| formula | symmetry | system | theory | remark | result | expt. |
|---|---|---|---|---|---|---|
| Cd2Sc2O5 | No. 12 | - | r²SCAN | - | formation energy per atom -2.63 eV per atom | - |
| TlSiF5 | No. 44 | - | r²SCAN | - | theoretical min. direct gap (incl. SOC) 5.97 eV | - |
| Tl2CeNp2Se6 | No. 12 | - | r2SCAN+rVV10 | - | spin splitting between the valence band edges 0.64 eV; onset of opposite-spin states above the bottom of the conduction band 0.95 eV | - |
| BaCu5As3 (021) | No. 63 | - | r²SCAN | - | E_vac − EF 4.61 eV | - |
| MgSiP2 | No. 33 | V(Mg) | r2SCAN with HSE06 band edges | further charges may be stable | luminescence band width at room temperature for capture of an electron by the defect with charge -1 0.29 eV | - |
| NaFeO6I | No. 149 | - | SCAN | - | electron band mass 2.59 m₀ | - |
| hexagonal neodymium(0001)/rhombohedral RbYS2(10-14) | - | - | r2SCAN+rVV10 | - | shortest distance across the interface 2.82 angstrom; interface dipole potential 1.07 eV | - |
| MgCr2Sb2(PO4)4 | No. 2 | - | HSE | - | maximum absolute site-projected moment within Cr spheres 3.10 Bohr magnetons | - |
| Zn3FeInO6 | R3m | - | r2SCAN+U and HSE06 | signs depend on the cell's orientation | e15 -0.09 C/m2; e22 0.11 C/m2; e31 -0.08 C/m2; e33 0.40 C/m2 | - |
| beta-MoNi4 | - | -0.75% uniaxial strain along [110] | PET-OMat-S (machine-learned potential) | - | strain energy 0.432 meV per atom; longitudinal stress in uniaxial tension (+) or compression (−) -1.548 GPa | - |
| NbPt9Ga2 | No. 123 | - | r²SCAN | metallic, and in good metals electrons carry most of the heat | ratio of bulk to shear moduli (K/G) 2.87; speed of sound (longitudinal) 4.43 km s⁻¹; shear-wave speed cs 2.16 km s⁻¹; mean sound velocity vm 2.43 km s⁻¹; θD 292 K; minimal lattice thermal conductivity (k_min) 0.79 W/m·K | - |
| YbB12 | No. 225 | on the lattice of PuB12 | PBEsol+D3(BJ)-ATM | - | theoretical electronic band gap 0.00 eV | unstrained YbB12 (cubic UB12-type, Fm-3m): band gap 0.01 eV (high-resolution photoemission spectroscopy) |
| Cs3Sb2I9 | No. 164 | - | r2SCAN+rVV10 | - | formation energy per atom -1.03 eV per atom | - |
| LaCrIrO6 | P-31c | - | r2SCAN+U | - | square root of the per-axis mean-square displacement (MSD) of La at 0 K 0.037 angstrom; square root of the per-axis mean-square displacement (MSD) of Cr at 0 K 0.038 angstrom; square root of the per-axis mean-square displacement (MSD) of Ir at 0 K 0.027 angstrom; square root of the per-axis mean-square displacement (MSD) of O at 0 K 0.057 angstrom | - |
| Nb4Pd5 | I4/mmm | - | r²SCAN | - | theoretical electronic band gap 0.00 eV | - |
| MnSnF4 | C2 | - | r2SCAN+U+rVV10 | - | formation energy per atom -2.65 eV per atom | - |